Computed values

ReAlSi [Cm, no. 8] / r²SCAN+rVV10 / formation energy: -0.5 eV/atom
lithium indium oxide [I4<sub>1</sub>/amd, no. 141] / DFT (r2SCAN) / static dielectric constant: 22
CsLiWBr6 [Pmmm] / r²SCAN+rVV10 / density: 4.45 g/cm³ / energy above competing phases: 176 meV/atom / cohesive energy: 3.21 eV/atom
orthorhombic Gd2MnC2Br [Amm2, No. 38] / DFT-PBE / formation energy: -0.6 eV/atom
(Se<sub>3</sub>S<sub>3</sub>)(Cl<sub>2</sub>)<sub>3</sub> [R3, no. 146] / r²SCAN+D4 / density: 2.43 g/cm³ / energy above competing phases: 281 meV/atom
ThBeSi [I4<sub>1</sub>md, no. 109] / DFT-PBEsol / density: 8.00 g/cm³ / states at Fermi level: 0.09 per eV per atom
Ni<sub>4</sub>P<sub>11</sub> [Cm, no. 8] / DFT (r2SCAN) / spin polarisation of the current, negative for the minority spin: 0.0 % / lowest plasma frequency of any direction: 1.90 eV / highest plasma frequency of any direction: 2.30 eV / resistivity times mean free path: 31.8 10⁻¹⁶ Ω m² / resistivity times mean free path, along the best axis: 28.3 10⁻¹⁶ Ω m² / resistivity times mean free path, along the worst axis: 41.3 10⁻¹⁶ Ω m²
TiAl2Si [I4/mmm] / DFT (r2SCAN) / formation energy: -0.4 eV/atom
Ba<sub>2</sub>La<sub>6</sub>Te<sub>7</sub> [Fm-3m, no. 225] / r²SCAN+rVV10 / volume: 38 Å³/atom
hcp Sc [P63/mmc] / PW91 / density of states within about 0.2 eV of the Fermi level: 2.056 states/eV per atom / mean Fermi velocity: 2.242 10⁵ m/s
LaAuGe [P63mc] / DFT (r2SCAN) / volume: 24 Å³/atom [expt.: volume = 23.45 Å³/atom (diffraction)]
Ba<sub>4</sub>Sr<sub>2</sub>Ta<sub>2</sub>O<sub>11</sub> [I4/m, no. 87] / hybrid DFT (HSE06) / volume: 17 Å³/atom
Na<sub>2</sub>AuSb [R3m, no. 160] / r²SCAN+rVV10 / density: 6.36 g/cm³ / energy above competing phases: 47 meV/atom / cohesive energy: 2.68 eV/atom / states at Fermi level: 0.02 per eV per atom
Rb<sub>2</sub>Tl<sub>3</sub>InCr<sub>6</sub>O<sub>24</sub> [C2/m, no. 12] / r²SCAN+rVV10 / formation energy: -1.7 eV/atom
Mg2Si [Fm-3m], +1.5% uniaxial strain along [001] / PW91 / volume: 22 Å³/atom [expt.: unstrained Mg2Si (Fm-3m): volume = 21.34 Å³/atom (diffraction)]
K<sub>2</sub>LiLaBi<sub>2</sub> [P-4m2, no. 115] / hybrid DFT (HSE06) / calculated band gap: 1.5 eV
zinc silicon nitride [R3m, no. 160], -3% biaxial strain in the (0001) plane / revPBE+D3(BJ) / energy relative to the unstrained cell: 24.74 meV/atom / mean in-plane stress, positive in tension: -13.36 GPa
cobalt [Fm-3m, no. 225] / DFT-PBE / density of states within about 0.4 eV of the Fermi level: 1.141 states/eV per atom / spin polarisation near the Fermi level: -69.38 % / largest spin moment on one atom: 1.680 μB [expt.: Co (cubic close-packed (fcc), nanocrystalline, Fm-3m): ordered moment = 1.8 μB (film, 21.6 nm, for Co, 300 K, SQUID magnetometry)]
wurtzite AlP [P63mc] / DFT-PBEsol (remark: without LO-TO splitting) / highest zone-center phonon: 433 cm-1
Nb<sub>2</sub>ReIr [Fm-3m, no. 225] / DFT (r2SCAN) / volume: 16 Å³/atom
BaCrSe<sub>2</sub> [Cmcm, no. 63] / DFT (r2SCAN) / density: 4.99 g/cm³ / cohesive energy: 4.17 eV/atom
zinc-blende ZnO, +3% biaxial strain in the (111) plane / PET-OMat-S (machine-learned potential) / volume: 13 Å³/atom [expt.: unstrained ZnO (P63mc): volume = 11.90 Å³/atom (293 K, diffraction)]
Heusler TiNi<sub>2</sub>Ga / DFT (r2SCAN) / density of states within about 0.2 eV of the Fermi level: 0.785 states/eV per atom / mean Fermi velocity: 3.033 10⁵ m/s
hexagonal Fr2NaSbCl6 [P63mc, No. 186] / HSEsol / volume: 32 Å³/atom